DFT results

| Compound | Space group | System | Method | Remark | Mean atomic volume [Å³ per atom] | experimental value |
|---|---|---|---|---|---|---|
| CsYHgF6 | P312 | -1% uniaxial deformation along [0001] | PET-MAD-S 1.6 (machine-learned potential) | - | 22.3 | - |
| MgZnS2 | Pna2_1 | - | r2SCANh | - | 21.1 | - |
| Fe4Rh3 | I4/mmm | - | r²SCAN | - | 13.1 | - |
| AgCu2TaSe4 | P-42m | - | r2SCAN+rVV10 | - | 24.2 | - |
| Cu2MgSiS4 | Pmn21 | - | r²SCAN | - | 18.6 | volume 18.83 Å³/atom (293 K, diffraction) |
| ZnTiF6 | Fm-3m | - | r²SCAN | - | 14.6 | - |
| PdPtAu | P4/nmm | - | r²SCAN | - | 15.9 | - |
| Rb2MnCl4 | I4/mmm | - | r2SCAN+U+rVV10 | - | 28.9 | volume 29.40 Å³/atom (diffraction) |
| UGa2 | P6/mmm | - | r²SCAN | doubtful: the cell's symmetry or starting geometry may have kept it from a lower structure | 19.0 | volume 20.52 Å³/atom (diffraction) |
| RuWO5 | Amm2 | - | r²SCAN | - | 12.9 | - |
| Mg2Hg2Zn3CuS8 | Pm | - | PET-OMAD-S (machine-learned potential) | - | 21.1 | - |
| FePtCuNi2 | Pm | ordered, space group Pm, 47% unlike pairs | PBEsol | - | 12.0 | - |
| Sn2SiS4 | P2_1/c | - | r2SCAN+rVV10 | - | 25.1 | - |
| ScCoRuIn | F-43m | - | r²SCAN | - | 16.0 | - |
| Ag2ScTi2S6 | P-31m | - | r²SCAN | - | 19.4 | - |
| Ta3Mn8Cd | P3m1 | - | MACE-MPA-0 (machine-learned potential) | - | 13.3 | - |
| Au2Zn3 | P-3m1 | - | HSE06 | - | 17.6 | - |
| GdAgGe | P-62m | - | vdW-DF-cx | - | 20.5 | volume 20.92 Å³/atom (diffraction) |
| Ni2CuSn | Fm-3m | (111) plane strained biaxially by -2% | LDA | - | 12.2 | unstrained Ni2CuSn (Fm-3m): volume 13.05 Å³/atom (diffraction) |
| RbKMoCl4Br2 | C2 | - | MACE-MPA-0 (machine-learned potential) | - | 31.8 | - |
| MgLaSn2 | P4/mmm | - | MACE-MPA-0 (machine-learned potential) | - | 26.8 | - |
| Ag2ZnGeS4 | Pc | - | HSE06 | - | 21.9 | - |
| Y2BiSe | Fd-3m | - | r²SCAN | - | 27.6 | - |
| Sr3InO | Pm-3m | - | SevenNet-0 (machine-learned potential) | - | 28.3 | - |
| C6H5IO | P21/c | - | r2SCAN+rVV10 | - | 11.2 | volume 11.74 Å³/atom (300 K, diffraction) |
| Nb6Mo5Ir | Immm | - | r²SCAN | - | 16.6 | - |
| rocksalt YbSe | - | - | r2SCAN-L | - | 24.9 | volume 22.67 Å³/atom (diffraction) |
| MgPtCuZn | F-43m | - | r²SCAN | - | 14.3 | - |
| Hf6Zn7 | R-3m | - | r²SCAN | - | 17.3 | - |
| La3As2Se | Immm | - | r2SCAN+rVV10 | - | 29.0 | - |
| ZnNbF6 | P312 | pressurized to 15 GPa | LDA | - | 10.3 | - |
| Rb3CePa2O9 | P-3m1 | - | r²SCAN | - | 16.9 | - |